First-principles data

Compound	Symmetry	Case	Functional	Remark	Result	lab value
orthorhombic TiSi (110) grown on cubic Bi4Si3O12 (110)	-	-	r2SCAN+rVV10	this method failed a lab check: work of separation	work of interfacial separation 1.72 J/m²	-
kotoite-type cadmium orthoborate	-	-	HSE06	-	electronic contribution to the dielectric constant 3.32; refractive index 1.82; refractive index anisotropy (Δn) 0.033; below-gap reflectance 0.085; electronic polarizability α_e 13.5 Å³ per formula unit	-
Sn2ZnO5	Cmcm, #63	-	HSE06	-	electronic contribution to the dielectric constant 3.63; refractive index 1.91; refractive index anisotropy (Δn) 0.046; below-gap reflectance 0.097; electronic polarizability α_e 11.7 Å³ per formula unit	-
dhcp cobalt	-	-	r2SCAN+SOC	-	spin-only magnetisation 1.96 T	Co (hexagonal, P63/mmc): saturation magnetisation = 1.759 T
(0 0 1) diyttrium carbide surface	Fd-3m, #227	slab thickness = 12.8 Å	GGA-PBEsol	-	workfunction 2.90 eV	Y2C (R-3m): work function = 2.9 eV (polycrystal, photoelectron spectroscopy)
PbPd2Mn	Fm-3m, #225	(001)-plane biaxial strain: +1.2%	PBEsol+DMFT	-	largest paramagnetic-state d-shell local moment at long times 4.027 μ_B; maximum instantaneous local moment of a d shell 4.098 μ_B	-
ordered YGa1.5Al1.5B4O12	P1, #1	-	r²SCAN	-	distance to the convex hull 5 meV atom⁻¹; cohesion energy 6.47 eV atom⁻¹; D_calc 4.19 g/cm³	-
Ni2TaMg	P4/mmm, #123	-	OFR2	-	formation enthalpy -0.18 eV atom⁻¹	-
Ho2Pd2In	P4/mbm	-	r²SCAN	-	bare plasma frequency ω_pl 3.75 eV; root mean square (RMS) electron velocity on the Fermi surface 4.94 ×10⁵ m/s; electrical resistivity times electron MFP 19.0 ×10⁻¹⁶ Ω m²; ħω_p,min 3.33 eV; maximum plasma frequency 4.48 eV; product of bulk resistivity and mean free path (ρ_0λ) along the optimal axis 14.7 ×10⁻¹⁶ Ω m²	-
Na2BrCl	R-3m	-	r2SCAN+SOC	-	magnitude of the valence-band spin splitting 0.00 meV; spin-splitting coefficient α_VB 0.00 eV Å; spin-splitting energy ΔE (CB) 0.00 meV; spin-splitting parameter α of the conduction band 0.00 eV Å	-
Mo3Os deposited on Ge (111)	-	-	r²SCAN	-	γ_int 1.09 J/m²	-
TcTl2KI8	P2/m, #10	-	r2SCAN+rVV10	-	largest local spin moment inside an integration sphere 2.04 μ_B	-
Al6CoFeCr4	Amm2, #38	-	r²SCAN	not the ground state; doubtful	N(E) within ~0.4 eV of E_F 0.349 states/eV per atom; spin polarization near E_F -41.67 %; maximum local spin moment 2.982 μ_B	-
MoHfGe	Pnma, #62	(010)-plane biaxial strain: +1%	r²SCAN	-	longest Mo bond length in the first coordination shell 2.755 Å; perpendicular strain ε_⊥ along the (010) normal -1.103 %	-
tin diselenide	R-3m, #166	-	HSE06+D3	doubtful: two programs disagree under rev-vdW-DF2	computed band-gap energy 1.18 eV	SnSe2 (P-3m1): band gap = 1.0 eV
CdMg2O3	P-3m1, #164	-	an optimally tuned hybrid (PBE-based)	-	short-range HFX fraction α_SR (tuned) 32.8 %; spread of the WF selected for tuning 0.99 Å²	-
a-Ge23As29Se24S24	-	-	r2SCAN+rVV10	a learned potential made the glass	material density 3.99 g/cm³	-
CrCo4Ga3	P4/mmm	-	r²SCAN	-	formation enthalpy -0.12 eV atom⁻¹	-
GaCr(BO3)2	R-3	at 300 K	r2SCAN+U	-	cubic anharmonic force as a percentage of the harmonic force at classical thermal displacements 12; percent 4-phonon contribution to τ⁻¹ of heat-carrying phonons 3; Wigner coherence term as a percentage of total κ_L 1	-
P63/mmc V2AlC(0001) on P3221 SiO2(01-11)	-	-	r2SCAN+rVV10 with HSE06 band edges	this method failed a lab check: a barrier's change between two metals on one substrate	Schottky barrier Φ_n 2.40 eV; Schottky barrier Φ_p 5.46 eV	-
MgZn3Te4	P-43m	-	DD-RSH-CAM	-	computed band-gap energy 2.71 eV	MgZn3Te4 (alloy, F-43m): band gap = 2.4 eV (UV-vis-NIR transmittance)
AlZnAsS	R3m, #160	-	r2SCAN's bands fitted to HSE06's (with spin-orbit coupling)	-	band gap used in the calculation (HSE06 with spin-orbit coupling) 2.24 eV	-
ordered Mg0.75Zn0.25O	P4/mmm, #123	electron carriers	HSE06+SOC	-	maximum power factor divided by relaxation time at 300 K 2.4 ×10¹⁰ W/(m K² s); maximum power factor divided by relaxation time at 600 K 6.7 ×10¹⁰ W/(m K² s); maximum power factor divided by relaxation time at 900 K 12 ×10¹⁰ W/(m K² s)	-
Pd2Pt9Au	P4/mmm	-	r²SCAN	-	computed energy gap including spin-orbit interaction 0.00 eV	-
Sc2MgSe2Te2	P1, #1	fixed MgGa2Se2Te2 cell	GGA-PBEsol	-	lowest zone-center optical phonon frequency (negative if imaginary) 46.93 cm-1; relative permittivity ε_r (electronic contribution, averaged over directions) 7.639; n_∞ (orientational average) 2.764	-
Bi2RbTlS4	C2, #5	-	GGA-PBEsol	-	effective mass of electrons 0.37 m_0	-
CrScK2S4	P2/m, #10	-	r²SCAN	-	m*_DOS (electrons) 2.0 m_0; CB effective density of states at 300 K 7.3e+19 cm⁻³; CB1–CB2 separation within the CBM spin channel 0.23 eV; hole effective mass 1.3 m_0; m_h* (DOS) 2.0 m_0; effective density of states for holes at T = 300 K 6.8e+19 cm⁻³	-
NbB2 deposited on c-BN (001)	-	-	r²SCAN	-	γ_int 4.14 J/m²	-
TiZnCuAgSe4	I-4, #82	-	r²SCAN	-	volume per atom 23.4 A^3/atom	-
ZnFe3Sb8	P2/m, #10	-	r²SCAN	-	formation enthalpy 0.09 eV atom⁻¹	-
C9H7N7	Pc	-	r2SCAN+rVV10	-	computed change in the smallest direct energy gap per unit volumetric strain 0.59 eV; bulk modulus under hydrostatic loading 16.6 GPa	-
InPdTi2	P2_1/m, #11	-	r²SCAN	-	shear modulus 36.5 GPa; E-modulus 99.8 GPa; Poisson's ratio σ 0.37; D_calc 7.59 g/cm³; bulk modulus under hydrostatic loading 126 GPa; A^U 4.0	-